Simulation summary

Compound; Space group; Case; expt.; Functional; Remark; Result
alpha-tungsten monoboride; I4_1/amd, tetragonal; -; linear thermal expansion coefficient 6.9 10⁻⁶/K (293 to 2478 K, approximate); r²SCAN; -; "average linear thermal expansion coefficient at 300 K 5.4 10⁻⁶/K; average linear thermal expansion coefficient between 300 and 1000 K 6.5 10⁻⁶/K; full-QHA average linear expansion coefficient α at 300 K 5.5 10⁻⁶/K; mode-averaged Grüneisen parameter ⟨γ⟩ at T = 300 K 1.89; thermal pressure coefficient at 300 K 5.7 MPa/K; ΔV_ZP/V_static 0.52 % of volume"
Ac2Be2O5; C2/c, monoclinic; -; -; r²SCAN; -; K_0 146 GPa
SrV6O15; P1, triclinic; -; -; r²SCAN+U; -; maximum local magnetic moment 0.66 Bohr magnetons
C14H10Cu2N6O; Pc, monoclinic; -; -; r²SCAN+rVV10 shifted to the HSE06 gap; -; "n (E ∥ b, λ = 589 nm) 1.83; refractive index at 589 nm for light polarized almost perpendicular to the bc plane 2.07; RI at 589 nm (8° from the c axis) 2.52"
PdAs2 (palladium diarsenide); C2/c, monoclinic; temperature: 600 K; -; r²SCAN; -; "κ_L 9.7 W/(m·K); lattice thermal conductivity without isotope scattering 9.8 W/(m·K); κ_ph with boundary scattering for 100 nm grains 5.6 W/(m·K); lattice heat diffusivity 4.8 mm²/s; heat capacity at constant volume (C_v) 2.04 MJ/(m³ K); heat-capacity-weighted relative anharmonic linewidth (% of phonon frequency) 1.1"
ordered CaAs0.5P0.5; P3m1, trigonal; -; -; r²SCAN+rVV10; -; "mean Bader effective charge Q_B of Ca 1.42 e; mean Bader effective charge Q_B of As -1.34 e; mean Bader effective charge Q_B of P -1.49 e"
CuTaO3; R-3c, rhombohedral; -; band gap 2.23 eV (powder, diffuse reflectance); r²SCANh; -; "calculated smallest direct band-gap energy E_g,dir 1.76 eV; density 8.87 g/cm3"
BaPdO3; P63/mmc; -; -; GGA-PBEsol; -; "m_h* (harmonic average over directions) 2.917 m₀; energy relative to the P63mc phase 15.44 meV/atom"
Cr3Ga; Pm-3n, cubic; -; -; r²SCAN; -; "unscreened plasma energy of the conduction electrons 2.03 eV; lowest-energy plasmon 17.80 eV; solar absorptivity of the opaque material 50 %; visible light transmission (VLT) through a 10 nm film 23 %; average imaginary part of the interband relative permittivity (800–2500 nm) 28"
BaPtO3 (barium platinate); P6_3cm, hexagonal; -; -; r²SCAN; -; average electron effective mass 2.30 m₀
W2NiC3; R3m, rhombohedral; -; -; r²SCAN; -; atomic volume 9.7 Å3/atom
ordered Ta0.75Nb0.25Ru; I4/mmm, tetragonal; +1.6% [110] uniaxial strain, lateral dimensions fixed; -; rev-vdW-DF2; -; density of states N(E) averaged over approximately E_F ± 0.2 eV 0.858 states/eV per atom
AlSnF7; P3_121, trigonal; -; -; r²SCAN; -; "density 3.76 g/cm3; signed distance to the hull of all other phases (positive above) 31 meV/atom; cohesive energy (E_coh) 4.59 eV per atom"
VO2 (vanadium(IV) oxide); P-1, triclinic; -; VO2 (P42/mnm): Curie-Weiss temperature -629 K (fit above the metal-insulator transition); r²SCAN+U; -; "Néel transition temperature 68 K; T_MF 127 K; paramagnetic Curie temperature θ_p -51 K; spin wave (SW) bandwidth W_SW 37 meV; max. magnon speed 11 km s⁻¹; spin-wave velocity along the slowest direction 4.5 km s⁻¹"
Tl2BaTe2; R-3m; -; -; HSE06+D3; -; net magnetic moment μ 0.00 μB/atom
Ag6ZnAl; P-6m2, hexagonal; -; -; r²SCAN; -; "unscreened plasma energy of the conduction electrons 7.37 eV; smallest eigenvalue of the unscreened plasma frequency tensor 6.80 eV; −Re(ε)/Im(ε) at a wavelength of 633 nm 3.3; solar absorptivity of the opaque material 16 %; visible light transmission (VLT) through a 10 nm film 42 %; width of the hyperbolic frequency range 0.00 eV"
AgPtAu6; I4/mmm, tetragonal; -; -; EAM (force field); without LO-TO splitting; top zone-centre optical mode 156 1/cm
Ca2CuGe3; Fmmm; -; -; r²SCAN; metallic, and in good metals electrons carry most of the heat; "B/G 1.36; speed of sound (longitudinal) 5.20 km s⁻¹; sound velocity v_T (shear mode) 3.17 km s⁻¹; average sound speed v_avg 3.50 km s⁻¹; Debye temperature (Θ_D) 375 K; minimum lattice contribution to the thermal conductivity 0.83 W/(m·K)"
AgAlGeTe4; I-4, tetragonal; -; -; r²SCAN+rVV10; -; "valence-band hole effective mass within the ab plane 0.46 m₀; m_h* (∥ c) 0.55 m₀"
HfNiSi; R-3m; (10-11) surface, 7.0 Å film; -; GGA-PBEsol; -; γ_surf 2.16 J m⁻²
V2RuIr5; Amm2, orthorhombic; -; -; r²SCAN; -; net magnetic moment μ 0.00 μB/atom
ordered Mg0.5Zn1.5Al; C2/c, monoclinic; -; -; r²SCAN; -; "principal EFG component V_zz at the Mg site -0.12 ×10²¹ V/m²; Mg quadrupolar asymmetry parameter η_Q 0.45; absolute value of eQV_zz/h at the magnesium nucleus 0.588 MHz; highest ν_NQR(Mg) 0.170 MHz"
BaZnOTe; P3m1, trigonal; -; -; r²SCAN; -; net magnetic moment μ 0.00 μB/atom
Hf4Zr4Ir4Co3Ni; P-43m, cubic; -; -; PBEsol+DMFT; not the ground state; "largest long-lived d-shell local moment in the paramagnetic state 0.761 Bohr magnetons; largest instantaneous d-shell magnetic moment 1.528 Bohr magnetons; quasiparticle mass enhancement 1/Z 1.594"
HgP2; Pna2_1, orthorhombic; substitutional Se impurity at the P site (SeP), Wyck. 4a, frac. coords. 0.01 0.73 0.15; -; HSE; -; "charge-state transition level (+/-) referenced to the VBM 1.49 eV; charge-state transition level (+/-) under the CBM 0.43 eV"
jarandolite (CaB3O4(OH)3); -; -; -; r²SCAN with spin–orbit coupling; -; E_g (r2SCAN+SOC) 6.51 eV
Sr6Ag3Au; P2_1/m, monoclinic; -; -; r²SCAN; -; "Ag 4d electron count per atom (filled states) 9.9; occupied Ag 4d band centre relative to E_F -5.05 eV; Au 5d electron count per atom (filled states) 9.9; occupied Au 5d band centre relative to E_F -4.66 eV"
NH4AmHP3O10; P-1; -; -; r²SCAN+rVV10; -; "Am spin moment magnitude (with SOC) 5.30 Bohr magnetons; net spin magnetic moment including spin–orbit interaction 5.84 μB per formula unit"
Sr (001)/orthorhombic perovskite-type LaScO3 (100) interface; -; -; -; r²SCAN+rVV10; this method failed a lab check: a work of adhesion's change between two substrates; "ideal work of separation 0.95 J m⁻²; work of adhesion (capped at twice the metal surface energy) 0.84 J m⁻²; θ_c 0 degrees"
RuPtCuAl3; Pmm2, orthorhombic; -; -; r²SCAN; -; net magnetic moment μ 0.00 μB/atom
RbAlO2 (rubidium aluminate); Fd-3m, cubic; -; -; r²SCAN+rVV10; -; E_form -2.81 eV per atom
delafossite copper(I) ferrite; -; -; formation enthalpy -512.9 kJ/mol (298 K, Kubaschewski's thermochemical tables); PBE+D3; -; E_form -0.87 eV per atom